First-principles data

[r2SCAN] Zr3Ni4Sb2As2 in I-42m: volume = 18.8 Å³ per atom
[r2SCAN] AgAlTi2O6 in C2/m: volume = 10.9 Å³ per atom
[optB86b-vdW] GaOF in P4_12_12: volume = 11.4 Å³ per atom
[r2SCAN] Sc3Zr4Ti in Pmm2: volume = 22.8 Å³ per atom
[rigid-ion Morse (force field)] titania(B) (remark: doubtful: it relaxed to a cell whose proportions differ from the given one's by over 8%): volume = 12.3 Å³ per atom; vs observed: TiO2 (P42/mnm): volume = 10.38 Å³/atom (diffraction)
[r2SCAN] CoPd12Zn3 in P4/mmm: volume = 14.4 Å³ per atom
[AM05] A15 Nb3Al in Pm-3n, at 3 GPa: volume = 16.7 Å³ per atom
[PBEsol] CaAu5Si2 in Immm, -1% uniaxial strain along [010]: volume = 18.5 Å³ per atom
[r2SCAN] Au12Bi3Sb in Fmm2: volume = 20.8 Å³ per atom
[r2SCAN+U] Cu5Mn2O10 in P-1: volume = 11.7 Å³ per atom
[r2SCAN] Ca2PN3 in Cmc21: volume = 13.8 Å³ per atom
[LDA] ZnPo in P63mc: volume = 30.8 Å³ per atom; vs observed: ZnPo (F-43m): volume = 31.39 Å³/atom (diffraction)
[r2SCAN+U+rVV10] Fe3(SO4)2(OH)5·2H2O in P1: volume = 9.0 Å³ per atom
[r2SCAN+rVV10] NaTl2CaBr5 in Cmc2_1: volume = 31.9 Å³ per atom
[GFN1-xTB (tight binding)] zinc-blende gallium(III) nitride, -1% biaxial strain in the (110) plane: volume = 12.7 Å³ per atom; vs observed: unstrained GaN (P63mc): volume = 11.52 Å³/atom (diffraction)
[rev-vdW-DF2] SeOCl2 in P2_1/m: volume = 23.9 Å³ per atom
[r2SCAN] Ba2PdGe2 in C2/m: volume = 29.1 Å³ per atom
[PBEsol] NiCo2Si3 in P4/mmm: volume = 10.6 Å³ per atom
[r2SCAN] TmMgIn in P-62m: volume = 24.5 Å³ per atom
[PBEsol] In5P2N2Sb in C2: volume = 22.1 Å³ per atom
[r2SCAN+rVV10] Tl2AgUSe4 in P2/m: volume = 27.0 Å³ per atom
[PET-OMat-S (machine-learned potential)] Pt2Si3 in P6_3/mmc, -0.5% uniaxial strain along [11-20]: volume = 16.3 Å³ per atom
[r2SCAN+rVV10] RaUBr6 in Cc: volume = 38.8 Å³ per atom
[r2SCAN+U] HoCrO3 in Pnma: volume = 10.8 Å³ per atom